{"formula": "Cu2BeSiSe4", "sg": "I-42m", "case": "phosphorus at the silicon position", "xc": "r2SCAN with HSE06 band edges", "zero phonon line (hole capture at charge -1) [eV]": 0.97, "relaxation energy (hole capture at charge -1) [eV]": 0.22, "mean phonon energy (hole capture at charge -1) [meV]": 27, "lower bound on the Huang Rhys factor (hole capture at charge -1)": 7.9, "classical barrier to nonradiative capture (hole capture at charge -1) [eV]": 0.66, "emission peak if radiative (hole capture at charge -1) [eV]": 0.76}
{"formula": "Cs2NpPu2Se6", "sg": "C2/m", "xc": "r2SCAN+rVV10", "mean electron mass [m_e]": 7.70}
{"formula": "Ga4B2N4AsP", "sg": "Cm", "xc": "WC", "remark": "doubtful: it includes the strain energy of another functional's geometry", "energy of mixing from Ga2BN2P and Ga2BN2As in the Imm2 structure [meV/atom]": 1.347}
{"formula": "Ba6Tl5", "sg": "Immm", "xc": "r2SCAN meta-GGA", "states at the Fermi level per eV per atom of its element (Ba 5d)": 0.36, "states at the Fermi level per eV per atom of its element (Tl 6s)": 0.018, "states at the Fermi level per eV per atom of its element (Tl 6p)": 0.41}
{"formula": "BaCaGeTe4", "sg": "I-4", "xc": "DD-r2SCANH with spin-orbit coupling", "calculated band gap [eV]": 1.22}
{"formula": "Hg2SeTe", "sg": "R3m", "xc": "Stillinger-Weber (force field)", "remark": "without LO-TO splitting", "top optical phonon [cm-1]": 208}
{"formula": "FeAl", "sg": "P4/mmm", "experiment": "FeAl (B2, Pm-3m): formation enthalpy = -50 kJ/mol", "xc": "r2SCAN meta-GGA", "energy of formation [eV/atom]": -0.25}
{"formula": "L12 HoGa3", "xc": "r2SCAN meta-GGA", "electron phonon coupling lambda": 0.70, "three lowest branches share of lambda [%]": 36, "superconducting temperature without 4f moments [K]": 3.5, "superconducting temperature anisotropic without 4f moments [K]": 3.7, "superconducting temperature by McMillan's formula without 4f moments [K]": 3.8, "superconducting temperature by Allen and Dynes formula without 4f moments [K]": 3.9}
{"formula": "La2SiO5", "sg": "C2/c", "experiment": "La2SiO5 (P21/c): optical gap = 4.94 eV (undoped, indirect Tauc plot, diffuse reflectance)", "xc": "HSE06 hybrid DFT", "calculated least direct gap [eV]": 5.57, "calculated band gap with spin-orbit coupling [eV]": 5.57}
{"formula": "RuIr3O8", "sg": "Immm", "case": "isolated Al solute atom", "xc": "r2SCAN meta-GGA", "remark": "it replaces Ru; with a chemical potential of -1.47 eV for the replaced atom", "heat of solution from its element [eV]": -6.31}
{"formula": "BaCa2Sn", "sg": "Cmcm", "xc": "r2SCAN-L", "density of states within about 0.2 eV of the Fermi level [states/eV per atom]": 0.410}
{"formula": "Na3GaI4", "sg": "I4/mmm", "xc": "DFT-LDA", "hole mass (harmonic mean over directions) [m_e]": 0.358}
{"formula": "Tl2YGaCl6", "sg": "R-3", "xc": "r2SCAN+rVV10", "energy above hull [meV/atom]": 90, "cohesive energy [eV/atom]": 3.71, "density [g/cm³]": 4.35, "formation energy with spin-orbit coupling [eV/atom]": -1.675}
{"formula": "Ba2Zn2In", "sg": "C2/m", "xc": "r2SCAN meta-GGA", "interband ε2 (0.5 eV)": 51, "interband ε2 (0.75 eV)": 35, "interband ε2 (1 eV)": 27, "interband ε2 (1.25 eV)": 23, "interband ε2 (1.5 eV)": 20, "interband ε2 (2 eV)": 17}
{"formula": "AlInAs2(001) [zincblende (100)]/ZnP2(001) interface", "xc": "r2SCAN+rVV10", "work of separation [J/m²]": 0.55, "shortest distance across [Å]": 2.56, "interface dipole [eV]": 0.05}
{"formula": "Nb2VRh", "sg": "P4/mmm", "case": "under biaxial strain of +1.5% in the (001) plane", "xc": "r2SCAN meta-GGA", "lowest optical phonon at the zone centre (negative if imaginary) [cm⁻¹]": 114.2}
{"formula": "α-GaN", "case": "palladium at the gallium position", "xc": "r2SCAN, against HSE06's band edges", "defect's donor level, below the conduction-band bottom [eV]": 2.41, "defect's acceptor level, above the valence-band top [eV]": 2.27, "defect's deepest level, from the nearer band edge [eV]": 0.93}
{"formula": "CaLuYO4", "sg": "Pnma", "xc": "PBEsol ΔSCF, scaled to measurement", "estimated energy of Ce³⁺'s lowest 4f-5d absorption [eV]": 2.58}
{"formula": "LaMoBO6", "sg": "P21", "experiment": "volume = 12.79 Å³/atom (293 K, diffraction)", "xc": "r2SCAN meta-GGA", "volume [Å³/atom]": 12.9}
{"formula": "NbCoRhZn", "sg": "F-43m", "xc": "r2SCAN meta-GGA", "states at the Fermi level per eV per atom of its element (Nb 4d)": 0.60, "states at the Fermi level per eV per atom of its element (Co 3d)": 0.29, "states at the Fermi level per eV per atom of its element (Rh 4d)": 0.37, "states at the Fermi level per eV per atom of its element (Zn 3d)": 0.008}
{"formula": "Sr2RhPdGa4", "sg": "Amm2", "xc": "r2SCAN meta-GGA", "energy of formation [eV/atom]": -0.66}
{"formula": "HfTi5N5(010)", "sg": "C2/m", "xc": "r2SCAN meta-GGA", "work function [eV]": 2.69}
{"formula": "KGe3TaO9", "sg": "P-6c2", "xc": "r2SCAN meta-GGA", "remark": "signs depend on the cell's orientation", "Pockels coefficient (r22) [pm/V]": -0.44}
{"formula": "Sb2(SO4)3", "sg": "R-3c", "xc": "r2SCAN+SOC", "r2SCAN gap with the coupling [eV]": 4.11}
{"formula": "Ga2Te5", "sg": "I4/m", "case": "+1.2% [001] uniaxial strain", "xc": "DFT (PBEsol)", "remark": "doubtful", "static permittivity": 25.3}
{"formula": "CuMg3O4", "sg": "Pm-3m", "xc": "HSE06 hybrid DFT", "largest atomic moment [μB]": 0.75, "magnetisation [T]": 0.00, "lead of parallel spins over the best other order [meV per magnetic atom]": -90}
{"formula": "WCrRh6", "sg": "P-6m2", "xc": "r2SCAN meta-GGA", "remark": "metallic, and in good metals electrons carry most of the heat", "bulk over shear modulus": 2.09, "longitudinal sound speed [km/s]": 5.90, "transverse sound speed [km/s]": 3.19, "mean sound speed [km/s]": 3.56, "Debye temperature [K]": 442, "minimum lattice thermal conductivity [W/(m K)]": 1.2}
{"formula": "Ba4CePu3O12", "sg": "Cm", "xc": "r2SCAN+U", "volume [Å³/atom]": 17.1}
{"formula": "hexagonal La2O3", "case": "germanium at the lanthanum position", "xc": "HSE06 hybrid DFT", "metastable transition level above valence band (-2/-3) [eV]": 4.19, "metastable transition level below conduction band (-2/-3) [eV]": 1.11}
{"formula": "C4H14Cl2NO8Sm", "sg": "P21", "xc": "r2SCAN and r2SCAN+rVV10", "static permittivity": 5.5}
{"formula": "anatase TiO2", "sg": "I41/amd", "case": "fluorine at the oxygen position next to a titanium-site vacancy", "xc": "HSE06 hybrid DFT", "metastable transition level above valence band (-1/-2) [eV]": 2.10, "metastable transition level below conduction band (-1/-2) [eV]": 1.55, "metastable transition level above valence band (-2/-3) [eV]": 1.10, "metastable transition level below conduction band (-2/-3) [eV]": 2.55}
{"formula": "Au(100)/CaS(100) interface", "xc": "r2SCAN+rVV10", "remark": "this method failed a lab check: work of separation", "work of separation [J/m²]": 0.945}